Computed values

Hg6In5 in P4/mmm, tetragonal by anisotropic Eliashberg theory in PBEsol → T_c obtained by solving the anisotropic Eliashberg equations 4.9 K
YAlN2 in P3m1, +1.5% biaxial strain in the (0001) plane by PBEsol+SOC (remark: doubtful) → reciprocal of the direction-averaged inverse hole effective mass 2.610 m_0
B2 ScAg, at 10 gigapascals by DFT (PBEsol) → calculated energy gap 0.0 eV
rock-salt TiC in Fm-3m by the RPA on formation and cohesion (on PBE's orbitals) → compound formation energy from RPA total energies -0.92 eV/atom, E_coh (RPA) 6.63 eV/atom; vs measured: formation enthalpy = -179.6 kJ/mol, or -0.9307 eV/atom (B1, 298 K), cohesive energy = 1370 kJ/mol (B1)
La2Pd3P4 in P-4m2, tetragonal by DFT (r2SCAN) → mean atomic volume 19 A^3/atom
Na3(BF4)I2 in P2_1, monoclinic by DFT (PBE) → net magnetization 0.0 Bohr magnetons per atom
Mn2CoGa in R-3m by DFT (PBE) → max. atomic moment 2.80 μB, net magnetization 0.00 T, absolute value of the spin polarization at E_F 0.0 %; vs measured: Mn2CoGa (F-43m): net moment = 0.512 μB/atom (at 2 K, by magnetometry, on a single crystal)
BaSn5 in P6/mmm by DFT (r2SCAN) → intraband plasma energy at the r2SCAN level 6.55 eV, line resistivity at 8 nm linewidth and 300 K (square cross-section, r2SCAN) 50.7 μΩ·cm, r2SCAN electron-phonon resistivity at 77 K in the Ziman approximation 13.23 μΩ·cm, phonon-limited temperature coefficient of resistivity α (r2SCAN, 300 K) 0.34 % per K, Drude relaxation time at room temperature (r2SCAN) 2.1 fs, ratio of the largest to the smallest principal resistivity calculated with r2SCAN 3.91
TiTaRe2 in Fm-3m, cubic by r2SCAN, quasi-harmonic to first order → α_V/3 at room temperature (r2SCAN) 5.0 ppm/°C, r²SCAN mean coefficient of linear thermal expansion (CLTE) between 300 and 1000 K 5.3 ppm/°C, average Grüneisen parameter at room temperature (r2SCAN) 1.62
ordered W0.25Mo0.75 in P4/mmm, tetragonal by revPBE → average band velocity magnitude at E_F 4.877 10⁵ m/s
gallium in Cmce, orthorhombic, [010]–[001] shear strain: +3.6% by DFT (PBE) → DOS within ~0.2 eV of E_F 0.225 states/eV per atom, average band velocity magnitude at E_F 7.430 10⁵ m/s, strain energy per atom 2.710 meV atom⁻¹, σ_shear 1.187 GPa
ScWCl6 in Fm-3m, cubic by r2SCAN+rVV10 → mass per unit volume 3.15 g/cc, E_hull (compound itself excluded from the hull) 261 meV atom⁻¹, cohesive energy (E_coh) 4.08 eV/atom